Simulation summary

DFT (LDA) run on tetragonal CsPbBr2Cl in P4/mmm, no. 123, ε_biax = -1% in the (110) plane finished: lowest optical phonon at the zone centre (negative if imaginary) = -54.60 cm⁻¹
DFT (LDA) run on cubic In3BP4 in P-43m, no. 215 finished: computed band gap = 0.45 eV
DFT (LDA) run on tetragonal ordered Ga0.5In0.5N in I-42d, no. 122 finished: volume = 12.9 Å³ per atom
SevenNet-l3i5 (machine-learned potential) run on fcc Ag, ε_biax = +0.75% in the (001) plane finished: energy relative to the unstrained cell = 0.407 meV/atom, mean in-plane stress, positive in tension = 0.470 GPa
DFT-r2SCAN run on hexagonal Mg2InGaO5 in P63mc, no. 186 finished: density = 4.95 g/cm³, energy above competing phases = 57 meV/atom, cohesive energy = 4.92 eV/atom
DFT-PBEsol run on hcp Mg finished: volume = 22.5 Å³ per atom; vs experiment: volume = 23.79 Å³/atom (diffraction)
GW (G0W0@PBE) run on hexagonal HfC in P63mc, no. 186, ε_biax = -1.5% in the (0001) plane finished: computed smallest direct gap = 1.149 eV
DFT-r2SCAN run on BaZnSb in Immm finished: computed band gap = 0.00 eV
r2SCAN+U run on LiCoO2 in R3m, no spin finished: formation energy = -1.65 eV per atom; vs experiment: LiCoO2 (R-3m): formation enthalpy = -679.6 kJ/mol (powder, 300 K)
DFT-PBE run on cubic perovskite KMgF3 (remark: without LO-TO splitting) finished: highest zone-center phonon = 427 cm⁻¹; vs experiment: highest zone-centre phonon = 498 cm⁻¹ (cubic perovskite, highest of three infrared-active f1u modes, infrared absorption)
DFT-r2SCAN run on Zr2RhH2 in I4/mmm finished: magnetic moment = 0.00 μB per atom
DFT-PBEsol run on rock-salt BaSe in Fm-3m, no. 225, at p = 3 GPa (remark: doubtful) finished: mean linear thermal expansion coefficient at 300 K = 9.619 10⁻⁶/K
DFT-PBEsol run on orthorhombic MoReS2Te2 in Imm2, no. 44, neutral native Re interstitial, 24-atom supercell, referenced to the pure elements finished: formation energy = 3.41 eV
DFT-r2SCAN run on Ra2PdWO6 in Fm-3m finished: computed band gap = 1.73 eV
the learned potential PET-MAD, at its own relaxed structure and not DFT's run on orthorhombic LiCaRh2B2 in Cmmm, no. 65 finished: volume by a learned potential = 13.69 Å³ per atom, formation energy by a learned potential = -0.420 eV per atom, energy above rivals by a learned potential = 171 meV per atom
DFT-r2SCAN run on tetragonal Al2SeS4 in I4/m, no. 87 finished: electronic permittivity = 6.96
DFT-PBEsol run on Cd3Fe(SO4)4 in Pm (remark: the magnetic order is undecided) finished: magnetic moment = 0.17 μB per atom
DFT-PBEsol run on CdAuSn in P63/mmc (remark: without LO-TO splitting) finished: highest zone-center phonon = 149 cm⁻¹
MACE-MPA-0 (machine-learned potential) run on hexagonal Au2InSn in P-6m2, no. 187 finished: shear modulus (Hill average) = 13.36 GPa, Young's modulus (Hill average) = 37.61 GPa, elastic constant C11 = 79.06 GPa, elastic constant C12 = 65.55 GPa, elastic constant C13 = 51.92 GPa, elastic constant C33 = 114.6 GPa
r2SCAN+rVV10 run on monoclinic Bi2GaAlO6 in Cm, no. 8 finished: density = 8.28 g/cm³, energy above competing phases = 35 meV/atom, cohesive energy = 4.93 eV/atom
DFT-r2SCAN run on CaPt5 in P6/mmm finished: density of states within about 0.2 eV of the Fermi level = 0.572 states/eV per atom, Drude plasma energy (mean over directions) = 5.072 eV, Drude plasma energy (in the basal plane) = 4.678 eV, Drude plasma energy (along c) = 5.779 eV, resistivity times mean free path, ρλ (mean over directions) = 11.91 10⁻¹⁶ Ω m², resistivity times mean free path, ρλ (in the basal plane) = 14.77 10⁻¹⁶ Ω m²
r2SCAN+rVV10 run on trigonal ScZrPCl2 in P3m1, no. 156 finished: volume = 21.2 Å³ per atom
optB86b-vdW run on TiSnF8, atomically thin sheet finished: ionization energy = 10.85 eV
DFT-r2SCAN run on orthorhombic Li3PS4 in Pna21, no. 33 finished: formation energy = -1.07 eV per atom
revPBE run on WC-type NbN, ε_biax = -1% in the (11-20) plane finished: density of states within about 0.2 eV of the Fermi level = 0.115 states/eV per atom, Drude plasma energy (mean over directions) = 1.601 eV, resistivity times mean free path, ρλ (mean over directions) = 60.45 10⁻¹⁶ Ω m², energy relative to the unstrained cell = 4.979 meV/atom, mean in-plane stress, positive in tension = -7.081 GPa; vs experiment: NbN (Fm-3m): plasma energy = 7.17 eV (film, 295 K, Drude-Lorentz fit to published optical spectra)
DFT-PBEsol run on Ta2B in P-3m1, on the lattice of Ta2C finished: resistivity times mean free path, ρλ (in the basal plane) = 7.710 10⁻¹⁶ Ω m², resistivity times mean free path, ρλ (along c) = 12.67 10⁻¹⁶ Ω m²
DFT-PBE run on CsLi3F4 in Pm-3m finished: bulk modulus = 34 GPa
r2SCAN+U run on triclinic V7O15 in P1, no. 1 finished: volume = 14.3 Å³ per atom
PET-OMAD-S (machine-learned potential) run on tetragonal InAl2P2As in I-4m2, no. 119, ε_biax = +1.5% in the (001) plane finished: energy relative to the unstrained cell = 3.085 meV/atom, mean in-plane stress, positive in tension = 1.436 GPa
r2SCAN+rVV10 run on trigonal Ba2PtH in P3m1, no. 156 finished: density = 6.15 g/cm³, energy above competing phases = 112 meV/atom, cohesive energy = 3.83 eV/atom, states at Fermi level = 0.76 per eV per atom
r2SCAN+U run on orthorhombic CeNb2O6 in Cmmm, no. 65 finished: density = 5.67 g/cm³, energy above competing phases = 35 meV/atom, states at Fermi level = 0.15 per eV per atom
r2SCAN+rVV10 run on hexagonal Mn3ZnBi4 in P63/mmc, no. 194 finished: density = 9.44 g/cm³, cohesive energy = 2.77 eV/atom, states at Fermi level = 0.309 per eV per atom